First-principles data

| Formula | Space group | System | Method | Remark | Result | experiment |
|---|---|---|---|---|---|---|
| C7H12Cl6N6O6 | C2 | - | r2SCAN+rVV10 shifted to the HSE06 gap | - | energy at which direct absorption first reaches 1 per micrometre 5.85 eV; calculated absorption onset relative to the band gap 0.40 eV; energy at which direct absorption first reaches 10 per micrometre 5.91 eV; direct absorption coefficient at 589 nm 0.00 per μm; ideal solar cell efficiency for a 0.5 μm thick absorber with direct absorption only 0.0 % | - |
| Ba4SeS3 | Cmmm | at 600 K | r2SCAN+rVV10 | - | cubic anharmonic force as a percentage of the harmonic force at classical thermal displacements 27; 4ph percentage of the scattering rate of heat-carrying modes 14; off-diagonal contribution to lattice thermal conductivity in percent 7 | - |
| GaGeAsSe | P3m1 | - | r2SCAN + spin-orbit coupling | The undoped crystal's own electrons and holes change the coefficient by 10 μV/K or more up to 10¹⁸ per cm³ at 900 K, and the second set's often at heavier doping and lower temperature too. Those values hang on the gap, and on giving electrons and holes the same relaxation time. r2SCAN usually makes a gap too narrow. HSE06 gives these bands a gap of 1.10 eV | a-axis electrical conductivity per relaxation time σ/τ of the undoped material at 600 K 0.0034 ×10¹⁸ per Ω m s; a-axis electrical conductivity per relaxation time σ/τ of the undoped material at 900 K 0.077 ×10¹⁸ per Ω m s; ratio of c-axis electrical conductivity to relaxation time at 600 K without doping 0.0076 ×10¹⁸ per Ω m s; ratio of c-axis electrical conductivity to relaxation time at 900 K without doping 0.16 ×10¹⁸ per Ω m s | - |
| Ti3Co2Au3 | P-62m | - | r2SCAN meta-GGA | - | formation energy from the elements -0.39 eV per atom | - |
| Hf2GeS4Se2 | Cm | - | SevenNet-0+D3(BJ) (machine-learned potential) | - | Voigt–Reuss–Hill shear modulus 19.62 GPa; Young's modulus (Voigt–Reuss–Hill average) 49.29 GPa; VRH Poisson's ratio 0.256 | - |
| La2CuSn2 | C2/m | - | r2SCAN meta-GGA | - | magnetic moment per atom 0.00 μ_B/atom | - |
| Sr2Ni3PtSn4 | P-4m2 | - | r2SCAN meta-GGA | - | average Bader volume of Sr 18.6 Å3; average Bader volume of Ni 18.0 Å3; average Bader volume of Pt 25.6 Å3; average Bader volume of Sn 24.0 Å3 | - |
| InTe | Immm | - | PBEsol+D3 | - | cell volume per atom 28.9 Å^3/atom | InTe (Fm-3m): volume 29.22 Å³/atom (diffraction) |
| NdTeCl | P4/nmm | conduction-band electrons | r2SCAN + spin-orbit coupling | The undoped crystal's own electrons and holes change the coefficient by 10 μV/K or more up to 10¹⁸ per cm³ at 600 K and up to 10¹⁹ at 900 K, and the second set's often at heavier doping and lower temperature too. Those values hang on the gap, and on giving electrons and holes the same relaxation time. r2SCAN usually makes a gap too narrow. In the DFT code and without spin-orbit coupling, HSE06 gives these bands a gap of 1.00 eV | maximum PF/τ at 300 K 3.0 ×10¹⁰ W/(m K² s); maximum PF/τ at 600 K 8.2 ×10¹⁰ W/(m K² s); maximum PF/τ at 900 K 14 ×10¹⁰ W/(m K² s) | - |
| Rh | R-3m | at a pressure of 1.5 GPa | DFT (PBEsol) | - | calculated energy gap 0.00 eV | Rh (Fm-3m) at ambient pressure: band gap 0 eV (a metal, no gap) |
| joséite-B (Bi4Te2S) | - | - | DFT-LDA | - | C44 37.13 GPa; VRH Poisson's ratio 0.269 | - |
| CaZr2Rh3 | P4/mmm | - | r2SCAN meta-GGA | - | formation energy from the elements -0.77 eV per atom | - |